Simulation summary

At the r2SCAN level, Bi2WO6 (Pca21) (remark: signs depend on the cell's orientation) shows an ionic contribution to the electro-optic coefficient r13 of -8.86 pm/V, an ionic contribution to the electro-optic coefficient r51 of -8.38 pm/V, an ionic contribution to the electro-optic coefficient r33 of -7.74 pm/V, an ionic contribution to the electro-optic coefficient r42 of -4.77 pm/V and an ionic contribution to the electro-optic coefficient r23 of -4.15 pm/V.
At the r2SCAN+rVV10 level, SrCd2As2 (P-3m1) (remark: without LO-TO splitting) shows a highest optical phonon frequency at Γ of 170 cm-1.
At the r2SCAN level, the (101) surface of Ca3Bi2O (Pbam) shows a surface energy per unit area of 0.57 J/m^2.
At the r2SCAN level, La8Zn2Si (C2/m) shows a L* of 85, an a* of -1, a yellowness (b*) of 2 and a C* of 2.
According to r2SCAN, Sc2RhPtGa4 (Amm2) has a second-order elastic constant C11 of 145 GPa, a second-order elastic constant C12 of 118 GPa, a second-order elastic constant C13 of 91.9 GPa, a second-order elastic constant C22 of 206 GPa, a second-order elastic constant C23 of 94.7 GPa and a second-order elastic constant C33 of 201 GPa.
At the r2SCAN level, the (010) surface of wurtzite-derived Mg2SbN3 (Cmc21) shows a surface energy per unit area of 1.53 J/m^2.
In experiments on CaSi2B2O8 (Pnma), the static permittivity is 6.74 (by parallel-plate capacitance, on a single crystal). At the PBEsol level, danburite (CaSi2B2O8) shows a static dielectric constant ε0 of 7.5.
At the PBEsol level, RbLiCl2 (P4/nmm) (uniaxially strained by +2.4% along [001]) shows a static dielectric constant ε0 of 7.8.
At the r2SCAN with HSE06 band edges level, Al vacancy in SrGaAlS4 (P4/nbm) (in the growth that favours it most) (remark: further charges may be stable) shows a defect formation energy ΔHD,q (q = +3, EF = EV) of -0.07 eV, a defect formation energy ΔHD,q (q = +2, EF = EV) of 0.07 eV, a defect formation energy ΔHD,q (q = +1, EF = EV) of 0.81 eV, a defect formation energy ΔHD,q (q = 0, EF = EV) of 2.54 eV, a defect formation energy ΔHD,q (q = -1, EF = EV) of 4.10 eV and a defect formation energy ΔHD,q (q = -2, EF = EV) of 6.25 eV.
According to r2SCAN, Nb3MoGa2C2 (P3m1) has a 4d orbital population per Nb atom (occupied states) of 4.1, a band center ε_4d − EF of occupied Nb states of -3.35 eV, a 4d orbital population per Mo atom (occupied states) of 5.1, a band center ε_4d − EF of occupied Mo states of -3.47 eV, a 4s orbital population per Ga atom (occupied states) of 1.1 and a band center ε_4s − EF of occupied Ga states of -6.66 eV.
According to r2SCAN, Ti4Nb3Al (P4/mmm) has a L* of 81, an a* of 2, a yellowness (b*) of 9 and a C* of 9.
According to r2SCAN+rVV10 with HSE06 band edges, a CuAl(001) contact to BaO2(001) (remark: this method failed a lab check: a barrier's change between two metals on one substrate) has an n-type Schottky barrier height of 3.00 eV and a p-type Schottky barrier height of 0.86 eV.
According to r2SCAN, ScIn2 (Cmmm) has a 3d orbital population per Sc atom (occupied states) of 1.9, a band center ε_3d − EF of occupied Sc states of -1.50 eV, a 5s orbital population per In atom (occupied states) of 1.1, a band center ε_5s − EF of occupied In states of -5.65 eV, a 5p orbital population per In atom (occupied states) of 2.2 and a band center ε_5p − EF of occupied In states of -3.08 eV.
In experiments on Ga (Cmcm), the volume is 18.68 Å³/atom (257 K, diffraction). At the r2SCAN-L level, hcp Ga shows an average volume per atom of 18.5 Å³/atom.
According to r2SCAN, Sc3GaC (Pm-3m) has an electronic DOS at the Fermi energy of 0.065 per eV per atom.
In the lab, Cu3N (cubic anti-ReO3, Pm-3m) shows a highest zone-centre phonon of 629.1 cm⁻¹ (film, FTIR reflectivity and transmissivity). At the r2SCAN level, Cu3N (Pm-3m) (+0.75% biaxial strain in the (001) plane) (remark: without LO-TO splitting) shows a highest optical phonon frequency at Γ of 683 cm-1.
At the r2SCAN level, In2Sn3S7 (P21/m) shows an average electron effective mass of 0.67 mₑ.
According to r2SCAN, LaCuO3 (Ama2) has a nonpolar reference energy per atom above the polar state of 439 meV per atom.
At the r2SCAN+rVV10 level, Ag3Br2Cl2 (P-1) shows an Ag–Cl nearest-neighbor distance of 2.57 Å and an Ag–Br nearest-neighbor distance of 2.66 Å.
At the r2SCAN level, the (11-20) face of Ta2WMoP4 (P-6m2) (film 8.1 angstroms in thickness) shows an electron work function of 4.40 eV.
At the r2SCAN+rVV10 shifted to the HSE06 gap level, C4H5N5O4 (Pc) shows a calculated absorption onset relative to the band gap of 0.02 eV, a photon energy hν at the 10 per micron onset of direct absorption of 2.57 eV, a direct contribution to the absorption coefficient at 589 nm of 0.00 per μm and a maximum theoretical PV efficiency for a 0.5-micrometer-thick absorber (direct absorption only) of 12.6 %.
At the r2SCAN level, La2Nb2O5S2 (I4/mmm) shows a near-Fermi-level density of states (DOS, window half-width ≈ 0.4 eV) of 0.371 states/eV per atom.
According to r2SCAN, LaNiRhIn2 (P4/nmm) has a Ni–In nearest-neighbor distance of 2.49 Å, a Rh–In nearest-neighbor distance of 2.66 Å and a La–Rh nearest-neighbor distance of 3.28 Å.
At the r2SCAN level, YSc2Se3 (P-3m1) shows a magnetic moment of 0.00 μB/atom.
According to r2SCAN, Ba3Pt8Sn (R3m) has a 450 nm reflectance of 50 %, a 550 nm reflectance of 52 %, a 633 nm reflectance of 51 % and a 650 nm reflectance of 51 %.
At the r2SCAN level, Si(111) covered by CaGe2 shows an areal energy density of the interface of -0.20 J/m^2.
At the r2SCAN+rVV10 level, CsNpTe2 (R-3m) shows a distance to the convex hull of 0.0 meV per atom, a cohesive energy of the solid of 4.12 eV per atom, a crystal density of 6.32 g/cm³ and a formation energy with SOC of -1.388 eV per atom.
At the r2SCAN level, La5CoGa (C2/c) shows an ωp of 1.98 eV, an rms band velocity at the Fermi level of 2.34 ×10⁵ m/s, a ρ0 × λ of 31.3 ×10⁻¹⁶ Ω m², a plasma frequency along the direction where it is lowest of 1.61 eV, a maximum plasma frequency of 2.16 eV and a ρ × λ (best axis) of 27.6 ×10⁻¹⁶ Ω m².
At the HSE06 level, F on Se's site in Cu2InAlSe4 (I-4) (remark: further charges may be stable) shows an E(1-/1+) - E_VBM of 1.03 eV and an E_CBM - E(1-/1+) of 0.44 eV.
According to AM05, Li2MgSnTe4 (I-4) (remark: doubtful: it includes the strain energy of another functional's geometry) has a formation energy per atom of -0.61 eV per atom.
At the r2SCAN+rVV10 level, Li2Ga2Te3Se (C2) shows a Ga–Se nearest-neighbor distance of 2.43 Å, a Li–Se nearest-neighbor distance of 2.53 Å and a Ga–Te nearest-neighbor distance of 2.61 Å.
At the r2SCAN+rVV10 level, Hg2AsF6 (C2/m) shows an electronic DOS at the Fermi energy of 0.044 per eV per atom.